{"formula": "Mg₂TeSe", "sg": "P3m1", "xc": "r2SCAN+rVV10", "calculated band gap [eV]": 2.4}
{"formula": "elpasolite Cs₂NaFeCl₆", "xc": "DFT-HSE06", "calculated band gap [eV]": 3.1, "experiment": "band gap 2.48 eV (cubic ordered double perovskite, single crystal, 90 K, optical absorption)"}
{"formula": "Ba₂RhP", "sg": "Amm2", "xc": "DFT-HSE06", "calculated band gap [eV]": 0.0}
{"formula": "Cu2CdSnTe4", "sg": "P1", "xc": "DFT-HSE06", "calculated band gap [eV]": 0.0}
{"formula": "Ta₂NbMo₆", "sg": "C2/m", "xc": "DFT-PBEsol", "calculated band gap [eV]": 0.0}
{"formula": "Ca2Au6Sn", "sg": "P-3m1", "xc": "DFT-r2SCAN", "calculated band gap [eV]": 0.0}
{"formula": "ZnVGe", "sg": "P4/nmm", "xc": "DFT-PBEsol", "calculated band gap [eV]": 0.0}
{"formula": "BaRhIn₂", "case": "(001)-oriented film, approx. thickness 8 Å, Al instead of the outermost In", "xc": "DFT-HSE06", "calculated band gap [eV]": 0.0}
{"formula": "Ir₃Si", "sg": "I4/mcm", "case": "-3% (110) biaxial strain, out-of-plane dimension fixed", "xc": "DFT-r2SCAN", "calculated band gap [eV]": 0.0}
{"formula": "ScCoAs", "sg": "P2₁/m", "xc": "DFT-r2SCAN", "calculated band gap [eV]": 0.0}
{"formula": "SrAg₂RhF₈", "sg": "P2/m", "xc": "DFT-HSE06", "calculated band gap [eV]": 0.0}
{"formula": "Ti3Cu2In2", "sg": "Cmmm", "xc": "DFT-r2SCAN", "calculated band gap [eV]": 0.0}
{"formula": "B1 LiH", "xc": "DFT-HSE06", "calculated band gap [eV]": 4.0}
{"formula": "Ga₁₂TeS₁₁", "sg": "P1", "xc": "HSE06+D3", "calculated band gap [eV]": 1.9}
{"formula": "MgIn₂Se₄", "sg": "P-42m", "xc": "DFT-HSE06", "calculated band gap [eV]": 2.0}
{"formula": "LiVMoO₆", "sg": "Cm", "xc": "DFT-HSE06", "calculated band gap [eV]": 4.2}
{"formula": "Gd₂Rh₃Al", "sg": "R-3m", "xc": "DFT-HSE06", "calculated band gap [eV]": 0.0}
{"formula": "Pt₇Ni₃", "sg": "C2/m", "case": "opposite spins on successive (010) layers", "xc": "DFT-r2SCAN", "calculated band gap [eV]": 0.0}
{"formula": "Bi₂IrSe₅", "sg": "P-3", "case": "spin-unpolarized", "xc": "r2SCAN+rVV10", "calculated band gap [eV]": 0.0}
{"formula": "Ag₃PdF₆", "sg": "P2₁/c", "xc": "DFT-HSE06", "calculated band gap [eV]": 1.8}
{"formula": "RbCoPuCl6", "sg": "P312", "xc": "r2SCAN+U", "calculated band gap [eV]": 1.9}
{"formula": "Ca₃Au₂Zn₂Sb₄", "sg": "P-3m1", "xc": "HSE03", "calculated band gap [eV]": 0.0}
{"formula": "Y₂VIr₃", "sg": "R-3m", "xc": "optPBE-vdW", "calculated band gap [eV]": 0.0}
{"formula": "MgMn₅Ti(PO₄)₆", "sg": "P1", "xc": "DFT-HSE06", "calculated band gap [eV]": 2.0}